Measurements on B2Nb (P6/mmm) find a Sommerfeld coefficient of 2.331 mJ/(mol K²). According to PBEsol+DMFT, AlB2-type B₂Nb has a Sommerfeld parameter γ of 2.613 mJ/(mol K²).
According to PBEsol+DMFT, a (001) film of Ni8Ga2Sb (about 11 Å thick (on the ordered crystal's own axes)) has a Sommerfeld parameter γ of 30.52 mJ/(mol K²).
At the PBEsol+DMFT level, CN₅V₆ in Amm2 (on the lattice of Ta6CN5) shows a Sommerfeld parameter γ of 9.95 mJ/(mol K²).
At the PBEsol+DMFT level, BNi₂ in I4/mcm shows a Sommerfeld parameter γ of 5.565 mJ/(mol K²).
According to PBEsol+DMFT, N₃Ta₂V₂ in Fmmm has a Sommerfeld parameter γ of 13.951 mJ/(mol K²).
According to PBEsol+DMFT, LaRhSi₂ in P2₁/m has a Sommerfeld parameter γ of 7.552 mJ/(mol K²).
According to PBEsol+DMFT, Al₃FeTaZr in R3m has a Sommerfeld parameter γ of 24.942 mJ/(mol K²).
At the PBEsol+DMFT level, C₄Nb₆TaW in P3m1 (-0.5% biaxial strain in the (0001) plane) shows a Sommerfeld parameter γ of 7.55 mJ/(mol K²).
At the PBEsol+DMFT level, Au₄Ni₃ in I4/mmm (+2.4% uniaxial strain along [100]) shows a Sommerfeld parameter γ of 35.812 mJ/(mol K²).
According to PBEsol+DMFT, FeB-type SiTi in Pnma (+1.5% shear strain between [010] and [001]) has a Sommerfeld parameter γ of 1.336 mJ/(mol K²).
According to PBEsol+DMFT, HfTi₂Zn in P4/mmm has a Sommerfeld parameter γ of 13.300 mJ/(mol K²).
At the PBEsol+DMFT level, Co₃CuS₄Se₄ in C2/m shows a Sommerfeld parameter γ of 10.39 mJ/(mol K²).
According to PBEsol+DMFT, Pd₅Ta in Cmmm (+0.8% biaxial strain in the (010) plane) has a Sommerfeld parameter γ of 6.660 mJ/(mol K²).
According to PBEsol+DMFT, a (001)-oriented surface of CrW in Imma (4.3 Å film) has a Sommerfeld parameter γ of 7.162 mJ/(mol K²).
According to PBEsol+DMFT, MoN₂Ta in Pmm2 has a Sommerfeld parameter γ of 4.140 mJ/(mol K²).
At the PBEsol+DMFT level, AlCo₂V in Fm3̄m shows a Sommerfeld parameter γ of 39.024 mJ/(mol K²).
According to PBEsol+DMFT, Co₂Pd in P6̄2m has a Sommerfeld parameter γ of 73.29 mJ/(mol K²).
According to PBEsol+DMFT, CaCo₂Si₂ in I4/mmm (+1.2% biaxial strain in the (001) plane) has a Sommerfeld parameter γ of 6.370 mJ/(mol K²).
At the PBEsol+DMFT level, Se₇Sr₃V₂ in I4/mmm (at 3 GPa) shows a Sommerfeld parameter γ of 49.55 mJ/(mol K²).
According to PBEsol+DMFT, a (010)-oriented surface of Mn₆SiV₅ in Cmmm (6.0 Å film) has a Sommerfeld parameter γ of 51.65 mJ/(mol K²).
At the PBEsol+DMFT level, InPdSn in R3m shows a Sommerfeld parameter γ of 2.892 mJ/(mol K²).
According to PBEsol+DMFT, In₄Mo in Im3̄m has a Sommerfeld parameter γ of 1.140 mJ/(mol K²).
At the PBEsol+DMFT level, AlCu₂Ti in Fm3̄m shows a Sommerfeld parameter γ of 4.536 mJ/(mol K²).
According to PBEsol+DMFT, AsMo in Cmcm has a Sommerfeld parameter γ of 3.356 mJ/(mol K²).
According to PBEsol+DMFT, AlPdPt₂ in Fmmm has a Sommerfeld parameter γ of 5.104 mJ/(mol K²).
According to PBEsol+DMFT, antiperovskite CuNNi₃ has a Sommerfeld parameter γ of 21.370 mJ/(mol K²).
As measured, InNi3 (P63/mmc) has a Sommerfeld coefficient of 51.6 mJ/(mol K²) (with the phonons' share taken from Ni₃Sn, at a low temperature, from the heat capacity, on a sintered polycrystal). According to PBEsol+DMFT, InNi₃ in Pm3̄m (-1% uniaxial strain along [110]) has a Sommerfeld parameter γ of 26.248 mJ/(mol K²).
According to PBEsol+DMFT, Au₄CoGa in Cmmm has a Sommerfeld parameter γ of 69.36 mJ/(mol K²).
At the PBEsol+DMFT level, Co₂Ni₃Pt₂ in R3̄m (-3.6% uniaxial strain along [1-100]) shows a Sommerfeld parameter γ of 132.44 mJ/(mol K²).
At the PBEsol+DMFT level, Ni₃Sb₄ in C2/m shows a Sommerfeld parameter γ of 8.750 mJ/(mol K²).
When unstrained CTi (B1 (NaCl type), Fm-3m) is measured, the Sommerfeld coefficient is 0.51 mJ/(mol K²). According to PBEsol+DMFT, CTi in P6̄m2 (on the lattice of TiN) has a Sommerfeld parameter γ of 0.354 mJ/(mol K²).
According to PBEsol+DMFT, Mn₄TaZr in F4̄3m has a Sommerfeld parameter γ of 48.222 mJ/(mol K²).